Formula, Space group, System, Theory, Remark, Result, experiment
Fe9Ti7O24 (iron titanium oxide), P1, -, r2SCAN+U, -, dE_g/dP -17.7 meV/GPa; computed band gap volume deformation potential 3.23 eV; computed derivative of the smallest direct gap with respect to ln V 2.96 eV; log-log slope of magnetic moment versus volume 0.09; B 183 GPa, -
NaBeAs (sodium beryllium arsenide), P63/mmc, -, SCAN, -, volume 19 Å³ per atom, volume = 18.85 Å³/atom (diffraction)
θ-Al2O3, -, "carbon on the oxygen site, lattice site 4i, frac. coords [0.5, 0, 0.76]", hybrid DFT (HSE06), further charges may be stable, (+4/+3) defect level above the top of the valence band 1.14 eV; (+4/+3) defect level below the bottom of the conduction band 5.45 eV; (+3/+1) defect level above the top of the valence band 1.70 eV; (+3/+1) defect level below the bottom of the conduction band 4.88 eV; (+1/0) defect level above the top of the valence band 2.15 eV; (+1/0) defect level below the bottom of the conduction band 4.43 eV, -
intermetallic RuPd4Zn5, Pmmm, -, DFT (r2SCAN), -, Pd–Zn nearest-neighbor distance 2.61 Å; Ru–Zn nearest-neighbor distance 2.61 Å, -
K2ZrGe2O7, C2/c, germanium-on-zirconium antisite, r2SCAN with HSE06 band edges, further charges may be stable, photoluminescence linewidth at 300 K for recombination of a conduction-band electron with the defect in charge state +1 0.78 eV, -
NdOF, Pnma, -, r2SCAN shifted to the HSE06 gap, -, long-wavelength refractive index 1.86; optical dielectric constant 3.47; optical constant n at 589 nm 1.89; optical birefringence (λ → ∞) 0.008; Δn at 589 nm 0.008; constringence 54, NdOF (phase not stated): refractive index = 1.82 (at 589 nm)
NH4N5, Pcca, -, r2SCAN+rVV10, -, electron density-of-states effective mass 4.0 m0; Nc at 300 K 2e+20 per cm³; energy separation between the two lowest conduction bands 0.00 eV; hole effective mass 2.3 m0; density-of-states mass md* for holes 9.7 m0; effective DOS Nv (T = 300 K) 7.6e+20 per cm³, -
KNbO3/BiAl0.25Y0.75O3 interface on NdScO3(001), -, -, a dielectric-dependent hybrid with spin–orbit coupling, -, valence band lineup (KNbO3 measured from BiAl0.25Y0.75O3) -0.916 eV; computed Eg(KNbO3) 2.86 eV; computed Eg(BiAl0.25Y0.75O3) 3.57 eV, -
PdCoO2 (0001) [R-3m] on a MgTi2O5 (001) [Cmcm] substrate, -, -, r2SCAN+rVV10 with HSE06 band edges, this method failed a lab check: a barrier's change between two metals on one substrate, electron barrier height 0.98 eV; hole barrier height 3.47 eV, -
ordered Rb1.5K0.5CeSe3, C2/m, -, r2SCAN+rVV10 shifted to the HSE06 gap, -, computed onset–gap separation (E_onset − E_gap) 0.35 eV; direct optical absorption onset E_onset at 10 μm⁻¹ 2.32 eV; direct optical absorption coefficient α at λ = 589 nm 4.3 per μm; photovoltaic efficiency limit of a 0.5 μm film from direct optical transitions 19.8 %, -
Mg2ScSe3 (magnesium scandium selenide), C2/m, -, DFT (r2SCAN), -, ρ_calc 4.38 g/cm3, -
Rh (100) [Fm-3m] deposited on Cu2ZnGeTe4 (001) [I-4], -, -, r2SCAN+rVV10, -, d_min (film–substrate) 2.43 Å; interface dipole (ID) -0.02 eV, -
SrLaGa3O7, Cmm2, -, DFT (r2SCAN), -, per-atom electron population of the occupied La(5d) states 1.1; occupied La 5d band center relative to the valence band maximum -2.05 eV; per-atom electron population of the occupied La(4f) states 0.2; occupied La 4f band center relative to the valence band maximum -1.24 eV; per-atom electron population of the occupied Ga(4s) states 0.5; occupied Ga 4s band center relative to the valence band maximum -4.89 eV, -
AlGa2P2Sb, Cm, biaxially strained by -2% in the (100) plane, PET-OMAD-S (machine-learned potential), -, volume 22 Å³ per atom, -
Sn3Se4, R-3m, -, optB86b-vdW, -, ΔEf -0.4 eV/atom, -
ordered Zr0.75Ti0.25O2, I-42m, "oxygen vacancy, lattice site 8i, frac. coords [0.21, 0.21, 0.16]", r2SCAN with HSE06 band edges, further charges may be stable, "PL FWHM (300 K, hole capture, initial charge 0) 0.61 eV", -
intermetallic CoZn2, Cmcm, -, DFT (r2SCAN), -, C44 70.8 GPa; C55 42.5 GPa; C66 19.8 GPa, -
defect chalcopyrite CdAl2Se4, -, -, r2SCAN+rVV10, -, average on-site force constant of Cd 91 N/m; average on-site force constant of Al 175 N/m; average on-site force constant of Se 135 N/m, -
BiCu3Se4 (bismuth copper selenide), I-42m, -, PBEsol with spin–orbit coupling, -, ΔSC 0.078 meV; superconducting London penetration depth 97 nm; superconducting coherence length 550 nm; renormalized Sommerfeld coefficient γ0(1 + λep) 16 mJ/(K² mol of formula units); density of states at the Fermi level for both spins 0.58 per eV per atom; plasma energy ħω_p 2.5 eV, -
intermetallic SrNiIn5, P4/mmm, -, DFT (r2SCAN), -, volume 24 Å³ per atom, -
ordered Cs0.5Rb0.5CaBi, P4mm, -, r2SCAN+rVV10, -, energy above the convex hull 3 meV per atom; cohesive energy Ec 2.76 eV/atom; ρ_calc 4.58 g/cm3; energy of formation including the spin-orbit interaction -0.882 eV/atom, -
Cs3Sb2Br9, P-3m1, -, rev-vdW-DF2, -, ΔEf -1.2 eV/atom, -
intermetallic Ca2Ni12Cu5, R-3m, -, DFT (r2SCAN), -, calcium electric field gradient (Vzz) 1.61 ×10²¹ V/m²; asymmetry parameter η of the Ca EFG tensor 0.00; Ca quadrupolar coupling magnitude 1.58 MHz; highest ν_NQR(Ca) 0.339 MHz, -
Rb6O2Se, P31m, -, DFT (r2SCAN), -, r2SCAN-calculated gap in the absence of spin-orbit effects 1.68 eV, -
ZnBe2Te3, Cc, -, DFT (r2SCAN), -, per-atom electron population of the occupied Zn(3d) states 10; occupied Zn 3d band center relative to the valence band maximum -6.91 eV; per-atom electron population of the occupied Te(5s) states 1.6; occupied Te 5s band center relative to the valence band maximum -11.19 eV; per-atom electron population of the occupied Te(5p) states 4.4; occupied Te 5p band center relative to the valence band maximum -2.67 eV, -
Mn2PtS6 (manganese platinum sulfide), C2/m, -, r2SCAN+rVV10, -, average on-site force constant of Mn 203 N/m; average on-site force constant of Pt 342 N/m; average on-site force constant of S 148 N/m, -
TcNi2B2 (technetium nickel boride), Pnnm, -, DFT (r2SCAN), the magnetic order is undecided, magnetization M 0.1 Bohr magnetons per atom, -
MgAuAs (magnesium gold arsenide), P63/mmc, -, hybrid DFT (HSE06), doubtful: it includes the strain energy of another functional's geometry, ΔEf -0.3 eV/atom, -
YSi2 (10-10) [P6/mmm] on a CuAlTe2 (110) [I-42d] substrate, -, -, r2SCAN+rVV10 with HSE06 band edges, this method failed a lab check: a barrier's change between two metals on one substrate, electron barrier height 1.71 eV; hole barrier height 0.400 eV, -
ordered Si0.3Ge0.7, R3m, "+2% (0001) biaxial strain, out-of-plane dimension fixed", Tersoff (force field), -, lowest optical phonon frequency at Γ (imaginary shown as negative) 62.77 cm-1, -
TaNbCr4Mo2, P-4m2, -, OFR2, doubtful: it includes the strain energy of another functional's geometry, ΔEf 0.1 eV/atom, -
intermetallic CaAgBi2, P4/nmm, -, DFT (PBEsol), -, average DOS within approximately ±0.2 eV of the Fermi level 0.483 states/eV per atom; VRH shear modulus G 19.63 GPa; Hill-averaged Young's modulus 52.18 GPa; C11 80.12 GPa; C12 45.74 GPa; C13 35.16 GPa, -